DFT results

| Formula | Space group | System | Functional | Volume per atom [A^3/atom] | observed |
|---|---|---|---|---|---|
| CeGd₂Pt₂ | R3̄ | - | r2SCAN | 25.2 | - |
| ThAl₃ | P6₃/mmc | - | r2SCAN | 21.2 | - |
| 2H-tantalum ditelluride | P6₃/mmc | - | rev-vdW-DF2 | 26.4 | TaTe2 (C2/m): volume 26.32 Å³/atom (diffraction) |
| InHCl₂ | Immm | - | r2SCAN | 22.1 | - |
| cubic rhenium trioxide | - | at 5 GPa | SevenNet-0 (machine-learned potential) | 13.4 | ReO3 (Pm-3m) at ambient pressure: volume 13.02 Å³/atom (diffraction) |
| SrBiO3 | P21/c | - | r2SCAN+D3 | 15.3 | volume 15.38 Å³/atom (diffraction) |
| CuRhTeSe3 | Pc | - | r2SCAN | 20.1 | - |
| ordered Hf₀.₂₅Ti₀.₇₅C | P4/mmm | - | BLYP | 11.2 | - |
| Lu (lutetium) | P6₃/mmc | at 8 GPa | PBEsol | 24.2 | Lu (P63/mmc) at ambient pressure: volume 29.50 Å³/atom (diffraction) |
| MgTe (magnesium telluride) | F4̄3m | - | SCAN | 33.6 | MgTe (P63mc): volume 33.00 Å³/atom (diffraction) |
| zinc-blende gallium antimonide | - | - | PBE | 30.0 | - |
| GaAl2As2Sb | I-4m2 | - | PBEsol | 24.9 | - |
| TiNi (nitinol) | P4/nmm | - | MACE-MPA-0 (machine-learned potential) | 13.6 | TiNi (P21/m): volume 13.70 Å³/atom (diffraction) |
| RbB₃O₅ (rubidium triborate) | C2 | - | r2SCAN | 11.8 | RbB3O5 (P212121): volume 12.39 Å³/atom (diffraction) |
| TiWC | I4̄m2 | - | PET-OMAD-S (machine-learned potential) | 12.6 | - |
| NaLi2Sb | Fm-3m | - | PET-MAD-S 1.6+D3(BJ) (machine-learned potential) | 18.7 | - |
| YCuMgSe₂S | Cmcm | - | HSE06 | 19.5 | - |
| Li₂MgSi | Fm3̄m | - | PBE | 15.3 | - |
| ordered Ga₀.₅Al₀.₅P₀.₅Sb₀.₅ | Pmm2 | -3.6% uniaxial strain along [010] | PET-OMat-S (machine-learned potential) | 24.7 | - |
| Si₃HfCN₃ | P4mm | - | PBEsol | 9.4 | - |
| zinc-blende AlP | F-43m | at 6 GPa | PET-MAD-S 1.6 (machine-learned potential) | 19.2 | - |
| Pt2Ga2Ge | P63/mmc | - | r2SCAN | 17.2 | - |
| CoICl | Cc | - | r2SCAN+U | 34.0 | - |
| FeAs2O7 | C2 | - | r2SCAN+U | 12.2 | - |
| CaCuS₂ | P4/mmm | - | SevenNet-l3i5 (machine-learned potential) | 20.1 | - |
| TlCuCoWO₆ | P1 | - | r2SCAN+U | 13.9 | - |
| Mg3Hg2 | P4/mbm | - | r2SCAN | 21.6 | - |
| TiMoN₂ | P6₃/mmc | - | r2SCAN | 9.8 | - |
| TiTa₂N₃ | P6̄m2 | - | PBEsol | 10.3 | - |
| AgAuCl₂ | Pccm | - | vdW-DF-cx | 24.2 | - |
| NbSe₂Cl₂ | C2/m | - | r2SCAN+D4 | 23.8 | NbSe2Cl2 (P-1): volume 23.68 Å³/atom (diffraction) |
| Sr2OIF | Cmme | - | r2SCAN+rVV10 | 24.2 | - |